compound	space group	case	functional	remark	result	experiment
alpha-germanium nitride	-	interstitial N (N_i), chemical potentials set by the host's decomposition products	r2SCAN with HSE06 band edges	further charges may be stable	formation energy ΔEf with the Fermi level at the center of the bandgap 4.17 eV	-
cubic Ba2ZrSnO6	Fm-3m	-	GW (G0W0@r2SCAN)	-	theoretical width of the largest electronic gap close to EF 6.272 eV; theoretical E_gap (HOMO-LUMO) 6.272 eV	BaZr0.5Sn0.5O3 (alloy, Pm-3m): band gap = 4.2 eV (UV-vis diffuse reflectance at room temperature)